Calculations on a free-standing 2D crystal of chromium silicon telluride (CrSiTe3) [R-3] (1L nanosheet) with rev-vdW-DF2 yield a cleaving energy of 0.3 J/m2. With DFT (PBEsol), we obtain for Al3AsSb2 [P3m1] (+3% uniaxial deformation along [0001]) an a-axis length of 4.222 Å, a c of 10.73 Å, a calculated density of 4.005 g/cm3, an average nearest-neighbor distance ⟨d_NN⟩ of 2.581 Å, a minimum first-shell distance around Al of 2.505 Å and a distance from Al to its farthest first-shell neighbor of 2.712 Å. When K2W2O7 (P21/c) is measured, the volume is 14.36 Å³/atom (diffraction). With r2SCAN meta-GGA, we obtain for potassium ditungstate (K2W2O7) [P21/c] a V/N of 15 Å3/atom. Experimentally, LaOF (R-3m) has a volume of 15.96 Å³/atom (diffraction). Calculations on rhombohedral LaOF [R-3m] with HSE06 hybrid DFT yield a V/N of 16 Å3/atom. With r2SCAN meta-GGA, we obtain for Ag3F8 [P-1] a theoretical smallest direct gap of 0.72 eV. Calculations on LiSr2Cu3Se4 [P21/m] with r2SCAN+rVV10 yield a calculated density of 5.61 g/cm3, an E_hull (compound itself excluded from the hull) of 34 meV atom⁻¹ and an atomization energy per atom of 4.07 eV per atom. With PBE force theorem, we obtain for Be2Mn [P63/mmc] (transition: Néel) a θ_CW (magnetic force theorem) of -242 K. With r2SCAN meta-GGA, we obtain for NbPd2Pt [I4/mmm] a calculated density of 13.49 g/cm3, an E_hull (compound itself excluded from the hull) of 18 meV atom⁻¹, an atomization energy per atom of 5.62 eV per atom and a D(E_F) of 0.49 per eV per atom. With HSE06 hybrid DFT, we obtain for ScSBr [Cmcm] a theoretical band-gap energy of 3.2 eV. Calculations on LiCuNbBr7 [C2/m] with r2SCAN+rVV10 yield a heat of formation of -1.0 eV per atom. Calculations on B4Fe4Zn [P-4m2] with r2SCAN meta-GGA yield a maximum local magnetic moment of 2.10 μB, a spontaneous magnetization of 1.14 T, an unsigned degree of spin polarisation at E_F of 24 % and a lowest energy among non-FM spin configurations, referenced to FM of 6 meV per magnetic atom. With HSE06 hybrid DFT, we obtain for BiCsOSe [P4/nmm] a theoretical band-gap energy of 1.4 eV. With r2SCAN+U, we obtain for Cr3KO6 [P2/m] a calculated density of 3.78 g/cm3, an E_hull (compound itself excluded from the hull) of 115 meV atom⁻¹ and a D(E_F) of 0.22 per eV per atom. Experimentally, unstrained BN (P63/mmc) has a thermal conductivity of 420 W/(m K) (in the basal plane, 295 K, time-domain thermoreflectance). Experimentally, unstrained BN (hexagonal (α-BN), P63/mmc) has a thermal conductivity of 2.9 W/(m K) (along c). Experimentally, unstrained BN (phase not stated) has a thermal conductivity of 60 W/(m K) (ceramic, 298 to 373 K). With PET-OMat-S (machine-learned potential), we obtain for w-BN [P63mc] (+2% biaxial strain in the (10-10) plane) a frequency of the lowest Γ-point optical mode (negative values denote imaginary frequencies) of 452.5 cm-1, a κ_l,avg (300 K) of 491.4 W/m-K, an in-plane (⊥ c) lattice thermal conductivity at 300 K of 517.3 W/m-K, a lattice thermal conductivity in the c direction at 300 K of 439.6 W/m-K and a mean κ_lat of the monoisotopic crystal at T = 300 K of 918.8 W/m-K. Calculations on K3Ag [Fm-3m] with r2SCAN meta-GGA yield a calculated density of 2.10 g/cm3, an E_hull (compound itself excluded from the hull) of 165 meV atom⁻¹, an atomization energy per atom of 1.19 eV per atom and a D(E_F) of 0.41 per eV per atom. Calculations on Y2Ru5B4 [Fmmm] with r2SCAN meta-GGA yield a magnetic moment per atom of 0.0 μB per atom. Experiment gives unstrained HfB2 (P6/mmm) a band gap of 0 eV (a metal, no gap). Calculations on hafnium diboride (HfB2) [P6/mmm] (lattice parameters set to AlB2 values) with vdW-DF-cx yield a theoretical band-gap energy of 0.0 eV. Calculations on AcS3Y [Pnma] with r2SCAN+rVV10 yield a first-stage gravimetric sulfur release capacity of 2.3 %. With r2SCAN meta-GGA, we obtain for KLi2PS4 [I-42m] a heat of formation of -1.1 eV per atom. With r2SCAN meta-GGA, we obtain for RuTi3Zn2Zr3 [P-62m] a maximum local magnetic moment of 0.60 μB, a spontaneous magnetization of 0.28 T, an unsigned degree of spin polarisation at E_F of 1 % and a lowest energy among non-FM spin configurations, referenced to FM of 8.3 meV per magnetic atom. With DFT (PBEsol), we obtain for BaP2Pt2 [I4/mmm] (wavelength: 633, thickness: 10) a chroma of 3, a solar absorption efficiency of a flat surface of 47 %, a daylight transmittance at a film thickness of 10 nm of 51 %, a width of the photon-energy range with indefinite permittivity of 0.00 eV and an absolute reflectance anisotropy between polarizations at 633 nm of 12 points. Calculations on Mg2PI [R-3m] with DFT-LDA yield a bulk modulus of 51 GPa. With r2SCAN+rVV10, we obtain for Cu2Te [Fm-3m] a V/N of 19 Å3/atom. With Boltzmann equation in PET-MAD, on a structure that the potential relaxed and DFT didn't, we obtain for CoKO2 [P63/mmc] (temperature: 300) a fractional contribution of the wave-like channel to κ_ph at T = 300 K from the BTE using a machine-learning potential (MLP) of 1 %, a MLIP-BTE ratio of four-phonon to total scattering for heat-conducting modes at T = 300 K of 16 % and a MLIP-BTE mean free path Λ_50 at 50% thermal conductivity accumulation at 300 K of 26.1 nm.